First-principles data

crystal; symmetry; system; functional; remark; result; measured
RuWB; Pmma; -; r²SCAN; -; magnetic moment 0.0 μB/atom; -
CsPdBr3; Pm-3m; -; optB86b-vdW; -; "density 5.51 g/cm³; energy above competing phases -23 meV/atom; states at Fermi level 0.25 per eV per atom"; -
Rh3CaB2; P6/mmm; -; r²SCAN; -; volume 13 Å³/atom; volume 12.98 Å³/atom (diffraction)
CoF3; C2221; -; r2SCAN+U; -; "density 4.25 g/cm³; energy above competing phases 14 meV/atom"; CoF3 (phase not stated): density 3.88 g/cm³ (hexagonal crystals)
BaMg2Sb2; P-3m1; on the lattice of BaMg2Bi2; GGA-PBEsol; -; "elastic constant C33 58.71 GPa; elastic constant C44 25.33 GPa; Poisson's ratio (Hill average) 0.201; longitudinal speed of sound in a polycrystal 3.833 km/s; transverse speed of sound in a polycrystal 2.344 km/s; elastic Debye temperature 239.5 K"; -
SnHfS2Se2; Pm; -; r2SCAN+rVV10; doubtful: it includes the strain energy of another functional's geometry; formation energy -1.1 eV/atom; -
AgMgYb; Pnma; -; GGA-PBE; -; "shear modulus 19 GPa; Young's modulus 49 GPa"; -
1T-Sc2CCl2; P-3m1; interstitial H; the study of a defect (r2SCAN+rVV10, against HSE06's band edges); -; "defect's formation energy in mid-gap, under the growth that favours it 0.28 eV; formation energy of interstitial H⁺ at the valence-band top -0.54 eV"; -